First-principles data

| Compound | Symmetry | Case | experiment | Functional | Result |
|---|---|---|---|---|---|
| Li₁₆CaMg₁₂ | I-43m | - | - | r2SCAN | average volume per atom 22 Å^3/atom |
| RaSbO₃ | Fm-3m | - | - | r2SCAN | ε_inf 6.06; lowest zone-centre optical mode frequency 87 cm⁻¹; max. Gamma-point phonon frequency (incl. LO/TO splitting) 587 cm⁻¹; average frequency of the IR-active modes 121 cm⁻¹ |
| ordered Cs₀.₂₅K₀.₇₅TlO | P1 | - | - | r2SCAN | static dielectric constant 10 |
| B₂AlAs₃ | I-4m2 | - | - | PBEsol | volumetric mass density 4.597 g/cm^3; ⟨dNN⟩ 2.163 Å; a-axis lattice constant 3.550 Å; c-axis lattice parameter 15.67 Å; average nearest-neighbor distance at the 4-coordinate B site 2.119 Å |
| GdHf₂TaB₆ | Pm | - | - | r2SCAN | volumetric mass density 10.54 g/cm^3; cohesive energy (E_coh) 6.96 eV atom⁻¹; electronic density of states at the Fermi level N(EF) 0.29 per eV per atom |
| Ta3Al5 | P4/mmm | - | - | PBEsol | electronic density of states near the Fermi level (within about 0.2 eV) 0.438 states/eV per atom; G_VRH 69.19 GPa; E_Hill 179.7 GPa; C11 200.6 GPa; C12 163.3 GPa; C13 99.66 GPa |
| NbCo₂Cu | P4/mmm | constrained to the NbCo₂Al lattice | - | PBEsol | product of resistivity and electron mean free path in the ab plane 5.321 10⁻¹⁶ Ω m²; ρλ product along [001] 6.410 10⁻¹⁶ Ω m² |
| ordered Sn₀.₅Si₀.₅O₂ | I-4 | constrained to the GeSiO₄ lattice | - | PBEsol | theoretical bandgap energy 3.2 eV |
| TlSr₂MnO₅ | Ima2 | - | - | r2SCAN+U | average volume per atom 14 Å^3/atom |
| Bi₂TeSe₂ | R3m | - | - | a Pourbaix diagram (r2SCAN+rVV10, with tabulated energies of ions and oxides) | maximum fraction of atoms other than O and H dissolved or released as gas at pH 1 between −0.7 and 0.7 V 100 %; PBR based on oxygen-containing solid products at the largest decomposition driving force (pH 1, −0.7 to 0.7 V) 0.0; maximum Pourbaix decomposition energy at pH 1 from −0.7 to 0.7 V 0.58 eV atom⁻¹ |
| NaBaPbReO₆ | F-43m | - | - | WC | conduction-band effective mass 0.84 m_0 |
| Na₂CaSbH | P4/mmm | - | - | r2SCAN+rVV10 | magnetization M 0.0 Bohr magnetons per atom |
| B2 RbBr | - | - | RbBr (rocksalt, Fm-3m): band gap 7.4 eV | HSE06 | theoretical bandgap energy 5.4 eV |
| In2PAs | I-42d | - | - | LDA | incompressibility 66 GPa |
| TlAg₄VO₄ | F-43m | - | - | r2SCAN+rVV10 | theoretical direct band gap 2.09 eV |
| Fe₆N₅ | R-3m | - | - | r2SCAN | largest site-resolved magnetic moment 3.17 μB; net magnetization 0.00 T; Fermi-level spin polarization magnitude 0.0 % |